{"compound": "K₂CdZn₂Te₄", "space_group": "C2/m, No. 12", "method": "r2SCAN+rVV10 shifted to the HSE06 gap", "long-wavelength index of refraction": 2.56, "clamped-ion dielectric permittivity ε(∞)": 6.54, "optical constant n at 589 nm": 2.81, "optical anisotropy Δn in the long-wavelength limit": 0.100, "589 nm birefringence": 0.136, "direct-transition absorption onset at α = 1 × 10⁴ cm⁻¹ [eV]": 2.55}
{"compound": "Ir2Cd3H12", "space_group": "P1", "method": "r2SCAN shifted to the HSE06 gap", "principal refractive index at 589 nm (50° from b)": 2.26, "index of refraction at 589 nm for light polarized 36° from the c-axis": 2.29, "real part of the refractive index at 589 nm with the electric field 18° off the a axis": 2.32}
{"compound": "TiV₂Cl₆", "space_group": "C2/m, No. 12", "method": "r2SCAN+U+rVV10", "effective mass of electrons [m0]": 34.00}
{"compound": "Nd3Ni6Ga2", "space_group": "Im-3m", "method": "r2SCAN meta-GGA", "G [GPa]": 45, "Young's modulus [GPa]": 116}
{"compound": "SmAg₂Si₂(112) slab", "space_group": "I4/mmm, No. 139", "system": "terminated by Si over SmAg₂", "method": "r2SCAN meta-GGA", "workfunction [eV]": 4.30}
{"compound": "PtAsS₄", "space_group": "C2/m, No. 12", "method": "r2SCAN+rVV10", "exfoliation energy per unit area [meV/Å²]": 20.2, "energy cost per atom of exfoliating a layer [meV atom⁻¹]": 70, "exfoliation energy from a more stable stacking [meV/Å²]": 20.6, "N(E_F) of the monolayer [per eV per atom]": 0.51, "single-layer work function Φ [eV]": 5.36}
{"compound": "Rb₂CePd₃S₆", "space_group": "Fmmm, No. 69", "method": "r2SCAN+rVV10", "mean Bader atomic volume of rubidium [Å³]": 27.2, "mean Bader atomic volume of cerium [Å³]": 18.1, "mean Bader atomic volume of palladium [Å³]": 19.7, "mean Bader atomic volume of sulfur [Å³]": 27.4}
{"compound": "Mg₄PdAg₂", "space_group": "R3̄m, No. 166", "method": "r2SCAN meta-GGA", "Pd 4d partial density of states at the Fermi level per eV per Pd atom": 0.11, "Ag 4d partial density of states at the Fermi level per eV per Ag atom": 0.022}
{"compound": "Sr₂GaNbO₆", "space_group": "I4/m, No. 87", "system": "hole transport", "method": "HSE06 with spin–orbit coupling", "Seebeck coefficient (1e+18 cm⁻³ doping, 600 K) [μV K⁻¹]": 796, "Seebeck coefficient (1e+19 cm⁻³ doping, 600 K) [μV K⁻¹]": 597, "Seebeck coefficient (1e+20 cm⁻³ doping, 600 K) [μV K⁻¹]": 400, "Seebeck coefficient (1e+21 cm⁻³ doping, 600 K) [μV K⁻¹]": 206}
{"compound": "CoGaV₃Se₈", "space_group": "R3m, No. 160", "method": "r2SCAN and PBEsol+U", "clamped-ion dielectric permittivity ε(∞)": 18.1, "ε_ionic": 1.29, "index of refraction (n)": 4.26, "birefringence δ": 0.084, "electronic zero-frequency reflectivity R(0)": 0.384, "electronic polarisability [Å³ per formula unit]": 54.2}
{"compound": "Fe₃TaSe₅", "space_group": "Pmm2, No. 25", "method": "r2SCAN+rVV10", "crystallographic density D_x [g cm⁻³]": 7.47, "formation energy with respect to competing phases [meV atom⁻¹]": 88, "cohesion energy [eV per atom]": 4.55, "D(E_F) [per eV per atom]": 0.35}
{"compound": "Cd2Sn3O8", "space_group": "C2/m", "system": "at 4.5 GPa", "method": "DFT (PBEsol)", "volume per atom [A^3/atom]": 13.1}
{"compound": "NbAu₈", "space_group": "I4/mmm, No. 139", "method": "r2SCAN meta-GGA", "mean net atomic charge of Nb from Bader analysis [e]": 1.29, "mean net atomic charge of Au from Bader analysis [e]": -0.16}
{"compound": "β-Ga₂Se₃", "method": "DFT (PBEsol)", "bulk elastic modulus [GPa]": 33, "observed": "bulk modulus = 51 GPa (powder, high-pressure X-ray diffraction)"}
{"compound": "Cmce P(010) on Fm-3m CaO(100)", "method": "r2SCAN+rVV10 with HSE06 band edges", "barrier height for holes going from P to CaO [eV]": 1.01, "barrier height for electrons going from CaO to P [eV]": -3.91}
{"compound": "Ca₂PtZn₃Ga₄", "space_group": "P4̄m2, No. 115", "method": "r2SCAN meta-GGA", "interband ε_2 at 0.5 eV": 76, "interband ε_2 at 0.75 eV": 45, "interband ε_2 at 1 eV": 23, "interband ε_2 at 1.25 eV": 16, "interband ε_2 at 1.5 eV": 19, "interband ε_2 at 2 eV": 13}
{"compound": "MnPd₅Ge", "space_group": "P4/mmm, No. 123", "method": "r2SCAN meta-GGA", "magnetization M [Bohr magnetons per atom]": 0.00}
{"compound": "Ca₅Au₂Cd", "space_group": "I4/mcm, No. 140", "method": "r2SCAN meta-GGA", "remark": "metallic, and in good metals electrons carry most of the heat", "B/G": 2.17, "v_l [km/s]": 3.36, "shear sound velocity [km/s]": 1.80, "Debye velocity [km/s]": 2.01, "Debye temperature θ_D [K]": 194, "amorphous limit of the lattice thermal conductivity [W m-1 K-1]": 0.41}
{"compound": "LiNbO3-type MgSnO₃", "method": "r2SCAN meta-GGA", "remark": "signs depend on the cell's orientation", "r13 Pockels coefficient [pm/V]": -2.32, "r22 Pockels coefficient [pm/V]": -0.53, "r33 Pockels coefficient [pm/V]": -0.13, "r51 Pockels coefficient [pm/V]": 0.01}
{"compound": "Ba2Cu3S5", "space_group": "Cmmm", "system": "+1% biaxial strain in the (001) plane", "method": "HISS", "remark": "doubtful: it relaxed to a cell whose proportions differ from the given one's by over 8%", "theoretical band gap [eV]": 0.00}
{"compound": "Ba₂Ag₂S₃", "space_group": "C2/m, No. 12", "method": "HSE06 hybrid DFT", "theoretical band gap [eV]": 2.15}
{"compound": "Sr2Cu2HfS5", "space_group": "C2/m", "method": "r2SCAN meta-GGA", "stiffness coefficient c44 [GPa]": 29.9, "stiffness coefficient c55 [GPa]": 32.6, "stiffness coefficient c66 [GPa]": 44.8, "stiffness coefficient c15 [GPa]": 0.4, "stiffness coefficient c25 [GPa]": 1.4, "stiffness coefficient c35 [GPa]": -2.7}
{"compound": "Sr₃CrTi₂O₉", "space_group": "P3̄m1, No. 164", "method": "r2SCAN meta-GGA", "magnetization M [Bohr magnetons per atom]": 0.00}
{"compound": "La₄SnSbN", "space_group": "Cmcm, No. 63", "method": "r2SCAN+rVV10", "ρλ along the worst axis [×10⁻¹⁶ Ω m²]": 80.9, "charge-current spin polarization P_j [%]": 18}
{"compound": "C15 NpRu₂", "method": "r2SCAN meta-GGA", "spontaneous magnetization [T]": 0.52, "spin polarisation P(E_F) [%]": 45}
{"compound": "LaGaO₃", "space_group": "P4/mbm, No. 127", "method": "r2SCAN meta-GGA", "4p orbital population per Ga atom (occupied states)": 0.7, "VBM-referenced center of mass of the occupied Ga 4p partial DOS [eV]": -3.64, "2p orbital population per O atom (occupied states)": 4.9, "VBM-referenced center of mass of the occupied O 2p partial DOS [eV]": -1.90}
{"compound": "ordered CGe₀.₅Si₃.₅", "space_group": "Imm2, No. 44", "method": "DFT (PBEsol)", "average DOS within approximately ±0.2 eV of the Fermi level [states/eV per atom]": 0.083, "isotropic shear modulus μ (Hill approximation) [GPa]": 70.86, "isotropic Young's modulus in the Voigt–Reuss–Hill (VRH) scheme [GPa]": 176.9, "Voigt-Reuss-Hill Poisson ratio ν_VRH": 0.248, "empirical Vickers hardness estimate [GPa]": 10.70, "polycrystalline P-wave velocity [km/s]": 8.324}
{"compound": "Ca2VO4Cl", "space_group": "Pbcm", "system": "La on Ca's site, site 4d at 0.36 0.53 0.25", "method": "r2SCAN with HSE06 band edges", "remark": "further charges may be stable", "PL FWHM (300 K, hole capture, initial charge 0) [eV]": 0.58}
{"compound": "SrAl2Si2", "space_group": "P-3m1", "method": "r2SCAN meta-GGA", "perceptual lightness L*": 72, "a*": 1, "b*": -6, "CIE 1976 a,b chroma": 6}
{"compound": "PtAu₂Sn₃", "space_group": "R3̄c, No. 167", "method": "r2SCAN meta-GGA", "unscreened intraband plasma energy [eV]": 6.05, "lowest of the three principal unscreened plasma energies [eV]": 5.90, "energy of the lowest-lying plasmon [eV]": 12.28, "localised surface plasmon Q factor (−ε_1/ε_2) for 633 nm light": 0.64, "fraction of incident sunlight absorbed by an opaque specimen [%]": 28, "T_vis of a 10 nm film [%]": 18}
{"compound": "ZrAsSe", "space_group": "P4/nmm, No. 129", "method": "r2SCAN meta-GGA", "crystallographic density D_x [g cm⁻³]": 6.83, "formation energy with respect to competing phases [meV atom⁻¹]": 90, "D(E_F) [per eV per atom]": 0.36}
{"compound": "LiYbBO3", "space_group": "P21/c", "method": "r2SCAN meta-GGA", "distance to the convex hull [meV atom⁻¹]": 37, "cohesion energy [eV per atom]": 5.85, "crystallographic density D_x [g cm⁻³]": 6.18, "ΔH_f (incl. SOC) [eV per atom]": -2.785}